First-principles data

Crystal  Symmetry  Case  experiment  Functional  Remark  Result
Tl2CoI4 (thallium cobalt iodide)  P21  -  -  r²SCAN+U+rVV10  -  ρ_calc 5.97 g/cm^3; energy relative to the most stable decomposition products -4 meV per atom
NaAgC2 (sodium silver carbide)  P4/mmm  -  -  HSEsol  -  net magnetization 0.00 μB/atom
Ra2LaSbO6  Fm-3m  -  -  DFT-HSE06  -  theoretical minimum direct band gap 5.47 eV
fluorite-type SrCl2  Fm-3m  -  -  PBE+D3(BJ)  -  electron effective mass 0.38 m0
lithium metaborate (LiBO2)  P21/c  -  formation enthalpy = -1032.2 kJ/mol (298.15 K)  DFT-r2SCAN  -  formation enthalpy -2.55 eV/atom
Ra4AuHg2Tl  R-3m  -  -  linear response in PBEsol  -  electron-phonon mass enhancement parameter λ 0.51
B1 strontium monoselenide  -  at 8 GPa  SrSe (Fm-3m) at ambient pressure: volume = 30.23 Å³/atom (diffraction)  PET-OMat-S (machine-learned potential)  -  mean atomic volume 27.1 Å^3/atom
rock-salt TiN  Fm-3m  -  volume = 9.51 Å³/atom (diffraction)  DFT-PBE  -  mean atomic volume 9.6 Å^3/atom
K2PoF6  P-31m  -  -  DFT-r2SCAN  -  net magnetization 0.00 μB/atom
InGa3Sb4 (indium gallium antimonide)  P-4m2  -  -  PET-OMAD-S (machine-learned potential)  -  bulk modulus K 46 GPa
SrPb3 intermetallic  Pm-3m  -  -  DFT-r2SCAN  -  solar absorptance of a flat surface 18 %; plasmonic quality factor −ε1/ε2 at 532 nm 1.75; power reflection coefficient at 532 nm 81 %; daylight transmittance at a film thickness of 10 nm 23 %; reflectance contrast between polarisations at 532 nm 0 points
InAl2P2N  I-4m2  -  -  DFT (LDA)  -  electron effective mass 0.09 m0
Ru2Pt intermetallic  P-3m1  -  -  CHGNet 0.3.0 (machine-learned potential)  -  polycrystalline shear modulus in the Voigt-Reuss-Hill approximation 67.05 GPa; Young's modulus (Voigt–Reuss–Hill average) 185.2 GPa; single-crystal elastic constant C11 371.4 GPa; single-crystal elastic constant C12 218.7 GPa; single-crystal elastic constant C13 194.7 GPa; single-crystal elastic constant C33 383.6 GPa
indium monophosphide (InP)  -  -  volume = 25.27 Å³/atom (diffraction)  vdW-DF-cx  -  mean atomic volume 25.6 Å^3/atom
GdOs3B2 (gadolinium osmium boride)  P6/mmm  -  -  DFT-r2SCAN  -  net magnetization 1.12 μB/atom
WMoC (tungsten molybdenum carbide)  I41md  -  -  PET-OMat-S (machine-learned potential)  -  bulk modulus K 267 GPa
Pb2HgBr6 (lead mercury bromide)  P-1  -  -  optB86b-vdW  -  ρ_calc 6.15 g/cm^3; energy relative to the most stable decomposition products 19 meV per atom
SrPdH3 (strontium palladium hydride)  Pm-3m  -  -  DFT-r2SCAN  -  net magnetization 0.00 μB/atom
YPd2O4  I41/a  -  -  PBEsol+DMFT at 600 K  -  magnetic-ion contribution to the states at the poorer edge of the DMFT gap (0 if there is no gap or a wide band sets it) 0.0 %
Sc3BiN  Pm-3m  -  -  DFT-PBE  -  theoretical VBM–CBM gap 0.00 eV
BaIr2Al2 intermetallic  I4/mmm  -  -  DFT-r2SCAN  -  ρ_calc 9.15 g/cm^3; energy relative to the most stable decomposition products 163 meV per atom; E_coh 5.36 eV/atom; N(EF) 0.20 per eV per atom
Sm3Y2CuBi3  P63/mcm  -  -  DFT-r2SCAN  -  ρ_calc 8.76 g/cm^3; energy relative to the most stable decomposition products 56 meV per atom; N(EF) 0.74 per eV per atom
hafnium titanate (HfTiO4)  P21  -  HfTiO4 (Pbcn): density = 7.21 g/cm³  DFT-r2SCAN  -  ρ_calc 7.86 g/cm^3; energy relative to the most stable decomposition products 70 meV per atom; E_coh 7.23 eV/atom
WS2, doped with 10^18 cm⁻³ Nb, grown at 900 °C with anion share 0.65  -  -  -  HSE06 defect energies in mass action  -  log₁₀(p/cm⁻³) 17.05; supersaturation in energy terms -1.18 eV
MnPdCuGe (manganese palladium copper germanide)  I-4m2  -  -  DFT-r2SCAN  -  maximum magnetic moment on an individual atom 3.98 Bohr magnetons; volume magnetization μ0M 0.86 T; magnitude of the spin polarization at the Fermi level 12 %; energy by which FM order is favored over the best competing order 7.1 meV per magnetic atom
SnWO4  Ama2  -  SnWO4 (phase not stated): formation enthalpy = -1163 kJ/mol, or -2.009 eV/atom (298 K)  DFT-r2SCAN  -  formation enthalpy -1.97 eV/atom
SrHg2Cd2 intermetallic  I4/mmm  -  -  r²SCAN+rVV10  -  formation enthalpy -0.37 eV/atom
Be6Te4I3Br  I-42d  -  -  r²SCAN+rVV10  -  ρ_calc 4.79 g/cm^3; energy relative to the most stable decomposition products 17 meV per atom; E_coh 3.38 eV/atom
A15 Nb3Sn  Pm-3n  -  NbSn0.3333 (alloy, Pm-3n): formation enthalpy = -21.59 kJ/mol (298 K, Knudsen effusion mass spectrometry at high temperature)  DFT-PBE  doubtful: it includes the strain energy of another functional's geometry  formation enthalpy -0.18 eV/atom
Nb3Ru2CuSn3 intermetallic  Imm2  (021) facet  -  DFT-r2SCAN  may be polar  surface energy per unit area 1.98 J m-2
quartz-type germanium(IV) oxide  -  (0001) facet, 7.7 Å film  -  HSE06@PBE  -  surface ionisation energy 9.63 eV
Cs2SnI4Br2  I4/mmm  -  Cs2SnI4Br2 (alloy, Fm-3m): optical gap = 1.4 eV (film, UV-vis-NIR absorption edge)  DFT-HSE06  -  theoretical VBM–CBM gap 0.99 eV